Computed values

* SrCa2Pd8Pt (R-3m): r²SCAN (remark: metallic, and in good metals electrons carry most of the heat) B/G ratio 2.69, P-wave velocity VP 4.42 km/s, transverse acoustic velocity 2.21 km/s, average sound velocity 2.48 km/s, θD 278 K, κ_min 0.70 W/(m·K)
* CaCr6Ge6 (Amm2, no. 38): r²SCAN (remark: metallic, and in good metals electrons carry most of the heat) B/G ratio 1.09, P-wave velocity VP 5.48 km/s, transverse acoustic velocity 3.52 km/s, average sound velocity 3.86 km/s, θD 456 K, κ_min 1.1 W/(m·K)
* O3SrZn2 (Immm, no. 71): r²SCAN B/G ratio 2.21, P-wave velocity VP 5.99 km/s, transverse acoustic velocity 3.18 km/s, average sound velocity 3.55 km/s, θD 458 K, κ_min 1.3 W/(m·K)
* double perovskite strontium aluminum niobate: r²SCAN B/G ratio 1.58, P-wave velocity VP 7.87 km/s, transverse acoustic velocity 4.61 km/s, average sound velocity 5.11 km/s, θD 668 K, κ_min 1.8 W/(m·K)
* Mg7In3 (C2/m): r²SCAN (remark: metallic, and in good metals electrons carry most of the heat) B/G ratio 2.05, P-wave velocity VP 4.41 km/s, transverse acoustic velocity 2.40 km/s, average sound velocity 2.67 km/s, θD 283 K, κ_min 0.65 W/(m·K)
* CaGe6Mn6 (P6/mmm, no. 191): r²SCAN (remark: metallic, and in good metals electrons carry most of the heat) B/G ratio 1.38, P-wave velocity VP 5.87 km/s, transverse acoustic velocity 3.57 km/s, average sound velocity 3.94 km/s, θD 479 K, κ_min 1.2 W/(m·K)
* AgBi2S4 (Fd-3m, no. 227): r2SCAN+rVV10 (remark: metallic, and in good metals electrons carry most of the heat) B/G ratio 5.12, P-wave velocity VP 3.63 km/s, transverse acoustic velocity 1.43 km/s, average sound velocity 1.62 km/s, θD 164 K, κ_min 0.42 W/(m·K)
* Sc3PdGaAl2Ge2 (Amm2): r²SCAN (remark: metallic, and in good metals electrons carry most of the heat) B/G ratio 1.67, P-wave velocity VP 5.96 km/s, transverse acoustic velocity 3.44 km/s, average sound velocity 3.82 km/s, θD 439 K, κ_min 1.1 W/(m·K)
* GaSrZn (C2/m, no. 12): r²SCAN (remark: metallic, and in good metals electrons carry most of the heat) B/G ratio 1.54, P-wave velocity VP 3.93 km/s, transverse acoustic velocity 2.32 km/s, average sound velocity 2.57 km/s, θD 267 K, κ_min 0.58 W/(m·K)
* Ga12MgY4 (Im-3m, no. 229): r²SCAN (remark: metallic, and in good metals electrons carry most of the heat) B/G ratio 2.10, P-wave velocity VP 4.47 km/s, transverse acoustic velocity 2.41 km/s, average sound velocity 2.69 km/s, θD 298 K, κ_min 0.72 W/(m·K)
* B1 lead monosulfide: r2SCAN+rVV10 B/G ratio 1.84, P-wave velocity VP 3.72 km/s, transverse acoustic velocity 2.09 km/s, average sound velocity 2.33 km/s, θD 233 K, κ_min 0.50 W/(m·K) [experimental value: longitudinal speed of sound = 3.77 km/s (galena), transverse speed of sound = 1900 m/s, or 1.9 km/s (300 K, ultrasonic pulse-echo), mean speed of sound = 2.128 km/s, Debye temperature = 227 K (200 K, calorimetric)]
* C9H6EuN3O7 (P-1, no. 2): r2SCAN+rVV10 B/G ratio 2.14, P-wave velocity VP 4.12 km/s, transverse acoustic velocity 2.21 km/s, average sound velocity 2.47 km/s, θD 337 K, κ_min 1.0 W/(m·K)
* C10H10N8 (P2_1/c, no. 14): r2SCAN+rVV10 B/G ratio 1.78, P-wave velocity VP 4.32 km/s, transverse acoustic velocity 2.45 km/s, average sound velocity 2.72 km/s, θD 387 K, κ_min 1.2 W/(m·K)
* praseodymium vanadate (I4_1/amd, no. 141): r²SCAN B/G ratio 3.08, P-wave velocity VP 6.10 km/s, transverse acoustic velocity 2.91 km/s, average sound velocity 3.27 km/s, θD 396 K, κ_min 1.1 W/(m·K)
* BaRhSn (C2/m, no. 12): r²SCAN (remark: metallic, and in good metals electrons carry most of the heat) B/G ratio 1.66, P-wave velocity VP 2.97 km/s, transverse acoustic velocity 1.72 km/s, average sound velocity 1.91 km/s, θD 186 K, κ_min 0.38 W/(m·K)
* ThMn2Si2 (I4/mmm): r²SCAN (remark: metallic, and in good metals electrons carry most of the heat) B/G ratio 1.35, P-wave velocity VP 5.30 km/s, transverse acoustic velocity 3.23 km/s, average sound velocity 3.57 km/s, θD 408 K, κ_min 0.97 W/(m·K)